Simulation summary

crystal & space group & system & theory & remark & result & experiment \\
\hline
I$\bar{4}$2d AgAlSe$_2$(101) covered by I$\bar{4}$2d CdGeAs$_2$(101), fit 2 & - & - & r2SCAN+rVV10 & - & interfacial work of separation 0.78 J/m^2; minimum film–substrate interatomic distance 2.56 Å & - \\
Bi$_4$VTe$_7$ & P$\bar{3}$m1 & for T = 300 K & r2SCAN+rVV10 & - & median group velocity of heat-carrying phonons along the direction of highest thermal conductivity 1.0 km s⁻¹; median lifetime of heat-carrying phonons along the direction of highest thermal conductivity 17 ps & - \\
B2 TlBr & - & - & r²SCAN & - & ΔH$_f$ -0.97 eV/atom & formation enthalpy -173 kJ/mol (CsCl type) \\
Ti$_4$SnBiN$_2$ & P$\bar{6}$m2 & - & r²SCAN & - & zz component of the N electric-field-gradient tensor in its principal axis system -0.42 ×10²¹ V/m²; asymmetry parameter η of the N EFG tensor 0.00; magnitude of the N quadrupole coupling constant 0.208 MHz; N NQR frequency ν$_{NQR}$ (highest line) 0.156 MHz & - \\
RhPt$_2$Zn & Cmmm & - & GGA-PBEsol & - & bulk modulus B 250 GPa & - \\
CoZnSn & P21/m & - & r²SCAN & - & magnetic moment at the Co site 1.35 Bohr magnetons & - \\
MgAl$_3$O & P4/nmm & - & r²SCAN & - & ΔH$_f$ -1.08 eV/atom & - \\
MgGe2Te3 & Immm & - & r2SCAN+rVV10 shifted to the HSE06 gap & - & theoretical offset of the absorption onset above the band gap 0.54 eV; threshold energy for direct absorption of 10 per micrometer 1.14 eV; direct optical absorption coefficient α at λ = 589 nm 73 per μm; ideal solar cell efficiency η (thickness L = 0.5 μm, direct absorption) 8.6 % & - \\
Ia$\bar{3}$ Y$_2$O$_3$(110) covered by P4$_2$/mnm CrO$_2$(100) & - & - & r2SCAN+rVV10 & - & shortest distance across the interface 1.77 Å; interface dipole Δ 2.58 eV & - \\
Ba2La3Ti2Nb2O15 & P-3c1 & - & r2SCAN+U & - & spontaneous magnetization 0.036 T; spin polarization ratio at the Fermi level 100 % & - \\
β-Ga$_2$O$_3$(001) contacted by K & - & - & r2SCAN with HSE06 band edges & this method failed its lab check & n-type barrier height -0.29 eV; p-type barrier height 4.47 eV & - \\
Hf2Zn2C & R-3m & - & r²SCAN & - & bare intraband plasma frequency ħω_p 3.57 eV; unscreened plasma energy (minimum over polarisation directions) 2.46 eV; ħω of the lowest plasmon 16.19 eV; localized surface plasmon resonance quality factor −ε$_1$/ε$_2$ at 633 nm 0.37; solar absorptivity of the opaque material 37 %; T$_{vis}$ of a 10 nm film 18 % & - \\
ordered Si$_{0.5}$Ge$_{0.25}$Sn$_{0.25}$ & Cm & - & HSE & - & theoretical band-gap energy 0.34 eV & - \\
zinc-blende GaSb & F-43m & - & AM05 & - & G$_{iso}$ 31.7 GPa; orientation-averaged Young's modulus 78.4 GPa; ν (polycrystalline) 0.236; C11 79.4 GPa; C12 34.6 GPa; C13 34.6 GPa & shear modulus 34 GPa (polycrystal, 298 K), Young's modulus 76 GPa (cubic, 298 K), Poisson's ratio 0.31 (zincblende), C11 88.34 GPa (single crystal, 300 K), C12 40.3 GPa (at 298 K, from ultrasonic wave velocities) \\
Cs$_2$In$_2$(Te$_4$O$_{10}$)(TeO$_3$)$_2$ & P$\bar{1}$ & - & r²SCAN & - & m$_h$* (11° from b*) 2.4 m0; hole effective mass at 11° from the c axis 9.4 m0; effective mass of holes at 13° to the bc-plane normal 12 m0 & - \\
WN & P6$_3$mc & (0001) biaxial strain, ε = +1.6% & r²SCAN & doubtful & energy relative to the unstrained structure 9.656 meV atom⁻¹ & - \\
Ba$_2$Pt$_4$GaSb$_3$ & P$\bar{4}$m2 & - & r²SCAN & - & bare intraband plasma frequency ħω_p 4.16 eV; unscreened plasma energy (minimum over polarisation directions) 3.17 eV; ħω of the lowest plasmon 12.11 eV; localized surface plasmon resonance quality factor −ε$_1$/ε$_2$ at 633 nm 0.24; solar absorptivity of the opaque material 44 %; T$_{vis}$ of a 10 nm film 36 % & - \\
CdSO₄ (010) & Cmcm & 2 O termination above S, from the bulk band edges & r²SCAN & - & surface ionization potential 8.62 eV & - \\
Sc$_2$O & P4$_2$/mnm & - & r²SCAN & - & net magnetic moment μ 0.00 Bohr magnetons per atom & - \\
Ra3MnTa2O9 & P-3m1 & - & r2SCAN+U & - & Ta–O nearest-neighbor distance 1.93 Å; Mn–O nearest-neighbor distance 2.23 Å; Ra–O nearest-neighbor distance 2.93 Å & - \\
Cr$_6$RuIr$_5$ & Immm & - & r²SCAN & - & asymmetry parameter η of the Ru EFG tensor 0.07 & - \\
ScRuAs & P$\bar{6}$2m & - & r²SCAN & - & C11 297 GPa; C12 109 GPa; C13 104 GPa; C33 280 GPa; C44 84.2 GPa & - \\
CdBeS$_2$ & Pna2$_1$ & - & r²SCAN & - & theoretical band-gap energy 3.04 eV & - \\
Ba$_2$AgNi$_3$F$_{12}$ & C2/m & - & r2SCAN+U & - & theoretical density 5.12 g/cm3 & - \\